Simulation summary

Rh5Pt6Cu [Immm] | DFT-r2SCAN | hull distance: 23 meV atom⁻¹ | crystal binding energy relative to isolated atoms: 5.47 eV atom⁻¹ | electronic density of states at the Fermi level N(EF): 1.33 per eV per atom | band-structure Sommerfeld coefficient γ_band: 37.6 mJ/(mol K²) | ρ_calc: 16.79 g/cm3 | SOC-corrected formation energy: -0.046 eV atom⁻¹
K2Li14Pb3O14 [Immm] | DFT-r2SCAN | CV,m at 50 K: 86 J/(mol K) | CV,m at 100 K: 228 J/(mol K) | CV,m at 200 K: 482 J/(mol K) | CV,m at 298 K: 624 J/(mol K) | CV,m at 600 K: 762 J/(mol K) | CV,m at 1000 K: 802 J/(mol K)
Pd3Au2Ga8 [Cmmm] | DFT-r2SCAN | hull distance: 56 meV atom⁻¹ | crystal binding energy relative to isolated atoms: 3.58 eV atom⁻¹ | electronic density of states at the Fermi level N(EF): 0.29 per eV per atom | band-structure Sommerfeld coefficient γ_band: 8.7 mJ/(mol K²) | ρ_calc: 9.38 g/cm3 | SOC-corrected formation energy: -0.364 eV atom⁻¹
Y3ScCu4 [P4/mmm] | DFT-r2SCAN | hull distance: 23 meV atom⁻¹ | crystal binding energy relative to isolated atoms: 4.22 eV atom⁻¹ | electronic density of states at the Fermi level N(EF): 0.56 per eV per atom | band-structure Sommerfeld coefficient γ_band: 10.64 mJ/(mol K²) | ρ_calc: 5.94 g/cm3
Nb2CrFe3 [P63/mmc] | PBEsol+DMFT | electronic specific heat coefficient Cel/T: 38.292 mJ/(mol K²)
Rb3Cu2PdF9 [P-3m1] | DFT-r2SCAN | hull distance: 24 meV atom⁻¹ | crystal binding energy relative to isolated atoms: 3.75 eV atom⁻¹ | electronic density of states at the Fermi level N(EF): 0.18 per eV per atom | band-structure Sommerfeld coefficient γ_band: 6.5 mJ/(mol K²) | ρ_calc: 5.15 g/cm3
non-crystalline W58Cu25Fe17 | DFT-r2SCAN (remark: a learned potential made the glass; some cells are partly ordered) | phonon entropy Sph (T = 300 K): 4.28 k_B per atom | zero-point energy (ZPE): 29.0 meV atom⁻¹
TaCoNiAl [P3m1], superlattice with 3/3 periodicity | PBEsol+DMFT | electronic specific heat coefficient Cel/T: 14.684 mJ/(mol K²)
LaTiIr2Ga [I-4m2] | PBEsol+DMFT | electronic specific heat coefficient Cel/T: 9.335 mJ/(mol K²)
Ta2WVS8 [Imm2], at a pressure of 1.5 GPa | PBEsol+DMFT | electronic specific heat coefficient Cel/T: 18.54 mJ/(mol K²)
La2O3-doped SiO2 glass (3.1 mol% La2O3) | r²SCAN+rVV10 (remark: a learned potential made the glass; the cells have voids) | phonon entropy Sph (T = 300 K): 1.77 k_B per atom | zero-point energy (ZPE): 102 meV atom⁻¹
IrNiSe4 [C2/m], nanosheet, 1-layer-thick film | PBEsol+DMFT | electronic specific heat coefficient Cel/T: 6.630 mJ/(mol K²)
plattnerite (PbO2) | DFT-r2SCAN | equilibrium volume at 300 K: 14.21 Å³ per atom | mass density at 300 K: 9.31 g/cm3 | static bulk modulus: 135 GPa | volumetric elastic modulus at 0 K: 131 GPa | volumetric elastic modulus at 300 K: 130 GPa | heat capacity Cp at 300 K: 61.8 J/(mol K); vs lab value: volume 13.88 Å³/atom (diffraction), density 9.375 g/cm³ (β, single crystal), bulk modulus 170 GPa, heat capacity 64.6 J/(mol K) (β, tetragonal, 298 K)
SrZn [P63/mmc] | r²SCAN+rVV10 | hull distance: 0.0 meV atom⁻¹ | crystal binding energy relative to isolated atoms: 2.01 eV atom⁻¹ | electronic density of states at the Fermi level N(EF): 0.70 per eV per atom | band-structure Sommerfeld coefficient γ_band: 3.32 mJ/(mol K²) | ρ_calc: 3.74 g/cm3
Ba12Au5In [Immm] | DFT-r2SCAN | hull distance: 24 meV atom⁻¹ | crystal binding energy relative to isolated atoms: 2.96 eV atom⁻¹ | electronic density of states at the Fermi level N(EF): 0.72 per eV per atom | band-structure Sommerfeld coefficient γ_band: 30.4 mJ/(mol K²) | ρ_calc: 6.05 g/cm3 | SOC-corrected formation energy: -0.519 eV atom⁻¹
3R-AgAlO2, at a pressure of 3 GPa | PET-OMAD-S (machine-learned potential) | entropy at 298.15 K: 70.36 J/(mol K)
CsCl-type CoSi [Pm-3m], -4.5% biaxial strain in the (001) plane | PBEsol+DMFT (remark: doubtful: differences from other cells or methods may come from unequal k-meshes, smearings or other settings) | electronic specific heat coefficient Cel/T: 8.982 mJ/(mol K²); vs lab value: CoSi (P213): Sommerfeld coefficient 1 mJ/(mol K²) (at a low temperature, from the heat capacity, on a single crystal)
LaRu2Al3 [Cmcm] | DFT-r2SCAN | hull distance: 88 meV atom⁻¹ | crystal binding energy relative to isolated atoms: 5.13 eV atom⁻¹ | electronic density of states at the Fermi level N(EF): 0.64 per eV per atom | band-structure Sommerfeld coefficient γ_band: 9.06 mJ/(mol K²) | ρ_calc: 6.29 g/cm3
BaCa2Zr2O7 [Imm2] | DFT-r2SCAN | S_vib(50 K): 25 J/(mol K) | S_vib(100 K): 78 J/(mol K) | S_vib(200 K): 187 J/(mol K) | S_vib(298 K): 276 J/(mol K) | S_vib(600 K): 463 J/(mol K) | S_vib(1000 K): 611 J/(mol K)
Cu6ZnAl [P-6m2] | DFT-r2SCAN | hull distance: 1 meV atom⁻¹ | crystal binding energy relative to isolated atoms: 3.69 eV atom⁻¹ | electronic density of states at the Fermi level N(EF): 0.29 per eV per atom | band-structure Sommerfeld coefficient γ_band: 5.52 mJ/(mol K²) | ρ_calc: 8.21 g/cm3
Sc6OsSb2 [P-62m], element: Os | r²SCAN, harmonic | edge wavenumber ratio ν_high/ν_low for the first gap in the r2SCAN lattice vibration spectrum (1 in the absence of a gap): 1.09 | r2SCAN zero-point vibrational energy: 28.8 meV atom⁻¹ | DFT (r2SCAN) vibrational entropy at T = 298 K: 319.5 J/(mol K) | average vibrational frequency of Os (r2SCAN): 80 cm-1 | mean force constant of Os (r2SCAN): 102 N/m | 1D u_rms(Os) at 0 K (r2SCAN): 0.0392 Å
MnFe3N4 [Pmm2] | PBEsol+DMFT | electronic specific heat coefficient Cel/T: 35.944 mJ/(mol K²)
Ni5IrGa6 [C2/m] | DFT-r2SCAN | hull distance: 62 meV atom⁻¹ | crystal binding energy relative to isolated atoms: 4.31 eV atom⁻¹ | electronic density of states at the Fermi level N(EF): 0.49 per eV per atom | band-structure Sommerfeld coefficient γ_band: 13.8 mJ/(mol K²) | ρ_calc: 10.16 g/cm3 | SOC-corrected formation energy: -0.353 eV atom⁻¹
La3Pd7Si4 [C2/m] | DFT-r2SCAN | hull distance: 66 meV atom⁻¹ | crystal binding energy relative to isolated atoms: 5.10 eV atom⁻¹ | electronic density of states at the Fermi level N(EF): 0.44 per eV per atom | band-structure Sommerfeld coefficient γ_band: 14.4 mJ/(mol K²) | ρ_calc: 8.14 g/cm3
Pt2GaBi [P21/m] | DFT-r2SCAN | hull distance: 30 meV atom⁻¹ | crystal binding energy relative to isolated atoms: 4.59 eV atom⁻¹ | electronic density of states at the Fermi level N(EF): 0.42 per eV per atom | band-structure Sommerfeld coefficient γ_band: 4.00 mJ/(mol K²) | ρ_calc: 14.26 g/cm3 | SOC-corrected formation energy: -0.391 eV atom⁻¹
VNbCN [C2/m], at a pressure of 12 GPa | PBEsol+DMFT | electronic specific heat coefficient Cel/T: 4.232 mJ/(mol K²)
Ta5N6 [P63/mcm] | r²SCAN, harmonic | edge wavenumber ratio ν_high/ν_low for the first gap in the r2SCAN lattice vibration spectrum (1 in the absence of a gap): 1.86 | r2SCAN zero-point vibrational energy: 70.1 meV atom⁻¹ | DFT (r2SCAN) vibrational entropy at T = 298 K: 214 J/(mol K)
Ba6Ir5O16 [Cmce] | DFT-r2SCAN | hull distance: 0.0 meV atom⁻¹ | crystal binding energy relative to isolated atoms: 5.37 eV atom⁻¹ | electronic density of states at the Fermi level N(EF): 0.27 per eV per atom | band-structure Sommerfeld coefficient γ_band: 17.0 mJ/(mol K²) | ρ_calc: 8.43 g/cm3 | SOC-corrected formation energy: -1.935 eV atom⁻¹
HfMnB4 [Pbam] | DFT-r2SCAN | hull distance: 35 meV atom⁻¹ | crystal binding energy relative to isolated atoms: 6.40 eV atom⁻¹ | electronic density of states at the Fermi level N(EF): 0.23 per eV per atom | band-structure Sommerfeld coefficient γ_band: 3.24 mJ/(mol K²) | ρ_calc: 8.75 g/cm3 | SOC-corrected formation energy: -0.668 eV atom⁻¹
TeO3 [C2/m] | r²SCAN+rVV10 | CV,m at 50 K: 10.0 J/(mol K) | CV,m at 100 K: 24.8 J/(mol K) | CV,m at 200 K: 51.2 J/(mol K) | CV,m at 298 K: 69.2 J/(mol K) | CV,m at 600 K: 90.0 J/(mol K) | CV,m at 1000 K: 96.0 J/(mol K)
MgRuCuSn [F-43m] | DFT-r2SCAN | hull distance: 122 meV atom⁻¹ | crystal binding energy relative to isolated atoms: 3.84 eV atom⁻¹ | electronic density of states at the Fermi level N(EF): 0.47 per eV per atom | band-structure Sommerfeld coefficient γ_band: 4.40 mJ/(mol K²) | ρ_calc: 8.19 g/cm3 | SOC-corrected formation energy: -0.044 eV atom⁻¹
MgTiIrGa [F-43m] | DFT-r2SCAN | CV,m at 50 K: 28.8 J/(mol K) | CV,m at 100 K: 56.8 J/(mol K) | CV,m at 200 K: 83.2 J/(mol K) | CV,m at 298 K: 91.6 J/(mol K) | CV,m at 600 K: 97.6 J/(mol K) | CV,m at 1000 K: 98.8 J/(mol K)